Q: What does r2SCAN+U give for La4Co3FeO12 (space group P-1)?
A: The C$_{24}$ is 9.0 GPa, the C$_{25}$ is 1.6 GPa, the C$_{26}$ is 7.6 GPa, the C$_{34}$ is -12.1 GPa, the C$_{35}$ is -4.1 GPa and the C$_{36}$ is 0.9 GPa.

Task: estimate the r2SCAN meta-GGA result for La2MgZn (space group P4/mmm).
Answer: B$_{0}$ 40 GPa

Task: estimate the HSE06+D3 result for Ga$_{2}$Te$_{5}$ (space group C2/m).
Answer: cell volume per atom 29.6 Å3/atom

Q: What does RPA, on RPBE's structures give for Nb$_{2}$RuIr$_{3}$(1 3 1) surface (space group Cmmm) (sites: 1)?
A: The hydrogen adsorption energy in the random phase approximation is -0.82 eV, the nitrogen adsorption energy in the random phase approximation is -1.29 eV and the RPA adsorption energy difference ΔE_H* − ΔE_N* is 0.47 eV.

Q: What does r2SCAN meta-GGA give for AcAuSbH (space group P3m1)?
A: The ΔE$_{f}$ is -0.86 eV atom⁻¹.

Q: What does HSE06 + SOC give for an In$_{x}$Ga$_{1-x}$As (x = 0.6875)/AlAs$_{1-x}$Sb$_{x}$ (x = 0.25) heterostructure, pseudomorphic on In$_{0.25}$Ga$_{0.75}$As(001)?
A: The ΔE$_{c}$ (AlAs$_{0.75}$Sb$_{0.25}$ relative to In$_{0.6875}$Ga$_{0.3125}$As) is 0.771 eV, the ΔE$_{v}$ (In$_{0.6875}$Ga$_{0.3125}$As relative to AlAs$_{0.75}$Sb$_{0.25}$) is 0.317 eV, the calculated bandgap of In$_{0.6875}$Ga$_{0.3125}$As is 0.505 eV and the calculated bandgap of AlAs$_{0.75}$Sb$_{0.25}$ is 1.59 eV.

Q: What does DFT (PBEsol) give for Ba$_{3}$CaTe$_{4}$ (space group Cmmm)?
A: The calculated max. energy gap near E$_{F}$ is 1.373 eV and the calculated E$_{LUMO}$ − E$_{HOMO}$ is 1.373 eV.

Q: What does r2SCAN shifted to the HSE06 gap give for barium holmium copper oxide (Ba2HoCu3O6) (space group P4/mmm, #123)?
A: The refractive index at 589 nm (E ⊥ c) is 2.44 and the n$_{c}$(589 nm) is 2.00.

Q: What does HSE06 hybrid DFT give for LaMnRuP$_{2}$ (space group F222)?
A: The N(E) within ~0.4 eV of E$_{F}$ is 0.367 states/eV per atom.

Task: estimate the r2SCAN meta-GGA result for SrZnGe (space group P6$_{3}$/mmc).
Answer: imaginary dielectric function ε$_{2}$ (interband only) at 0.5 eV 5.2, imaginary dielectric function ε$_{2}$ (interband only) at 0.75 eV 0.89, imaginary dielectric function ε$_{2}$ (interband only) at 1 eV 0.19, imaginary dielectric function ε$_{2}$ (interband only) at 1.25 eV 14, imaginary dielectric function ε$_{2}$ (interband only) at 1.5 eV 22 and imaginary dielectric function ε$_{2}$ (interband only) at 2 eV 27

Q: What does HSE06 hybrid DFT give for PbZnS$_{2}$ (space group Pmn2$_{1}$)?
A: The lowest zone-centre optic mode frequency (negative when imaginary) is 30.84 cm⁻¹.

Task: estimate the r2SCAN meta-GGA result for Se-site Sb in K$_{2}$HgSeTe (space group P2$_{1}$/m) (1 out of 6).
Answer: net spin magnetic moment per cell 1 μ_B and maximum site-projected spin moment 0.365 μ_B

Q: What does r2SCAN+rVV10 with HSE06 band edges give for R-3m Bi(0001) on F-43m GaAs(110) (remark: this method failed a lab check: a barrier's change between two metals on one substrate)?
A: The electron barrier height is 0.76 eV and the hole barrier height is 0.54 eV.
As measured, Bi on GaAs has a Schottky barrier for electrons of 0.88 eV (film, 1e+16 carriers per cm³, MOCVD-grown GaAs, metal deposited in UHV, I-V) and a Schottky barrier for holes of 0.61 eV (single crystal, (100) face, p-type, I-V).

Q: What does MACE-MPA-0 (machine-learned potential) give for Sr$_{2}$ScAlO$_{6}$ (space group Fm$\bar{3}$m) (remark: without LO-TO splitting)?
A: The highest phonon wavenumber at q = 0 (without LO–TO splitting) is 665 cm⁻¹.

Q: What does r2SCAN meta-GGA give for Mo3Mn3B8 (space group Pmm2)?
A: The B$_{0}$ is 266 GPa.

Q: What does r2SCAN meta-GGA give for ZrTi$_{2}$ (space group Cmcm)?
A: The electronic density of states at the Fermi level N(E$_{F}$) is 1.13 per eV per atom.

Q: What does r2SCAN+rVV10 give for ScWAs3 (space group Cm)?
A: The ρ is 8.19 g/cm^3, the ΔE vs. competing phases is 89 meV atom⁻¹, the cohesive energy (E$_{coh}$) is 4.97 eV atom⁻¹ and the total DOS at the Fermi energy is 0.35 per eV per atom.

Task: estimate the r2SCAN+U result for the (111) surface of FeSbO4 (space group Cmmm) (ending in 2 O over FeSb).
Answer: change in distance of the outermost O atoms from the slab midplane on relaxation 0.00 Å

Task: estimate the r2SCAN meta-GGA result for La$_{3}$CuAl (space group C2/m).
Answer: V$_{zz}$(Cu) -5.12 ×10²¹ V/m², copper electric field gradient (EFG) asymmetry parameter 0.06, absolute value of eQV_zz/h at the copper nucleus 27.2 MHz, highest-frequency Cu NQR line 13.6 MHz, V$_{zz}$(Al) 1.18 ×10²¹ V/m² and aluminum electric field gradient (EFG) asymmetry parameter 0.46

Q: What does HSE06 hybrid DFT give for LaSbS$_{3}$ (space group P2$_{1}$/c)?
A: The calculated smallest direct band-gap energy E$_{g}$,dir is 2.51 eV and the calculated E$_{g}$ (with SOC) is 2.24 eV.

Task: estimate the r2SCAN meta-GGA result for ScTa$_{2}$C$_{2}$ (space group C2/c).
Answer: imaginary dielectric function ε$_{2}$ (interband only) at 0.5 eV 54, imaginary dielectric function ε$_{2}$ (interband only) at 0.75 eV 53, imaginary dielectric function ε$_{2}$ (interband only) at 1 eV 33, imaginary dielectric function ε$_{2}$ (interband only) at 1.25 eV 23, imaginary dielectric function ε$_{2}$ (interband only) at 1.5 eV 20 and imaginary dielectric function ε$_{2}$ (interband only) at 2 eV 16

Task: estimate the r2SCAN+SOC result for Au-site Ag (8-fold site) in MgAu$_{6}$ (space group P4/mmm) (1 out of 24) (remark: doubtful: it includes the strain energy of another functional's geometry).
Answer: ΔE$_{sub}$ 0.03 eV

Q: What does LAK give for pyrite-type OsTe$_{2}$?
A: The cell volume per atom is 23.1 Å3/atom.
When OsTe2 (Pa-3) is measured, the volume is 21.81 Å³/atom (diffraction).

Q: What does r2SCAN meta-GGA give for K$_{3}$SnF$_{9}$ (space group C2/c)?
A: The nearest-neighbour spacing d(F–F) is 1.71 Å, the nearest-neighbour bond length d(Sn–F) is 1.96 Å and the nearest-neighbour bond length d(K–F) is 2.60 Å.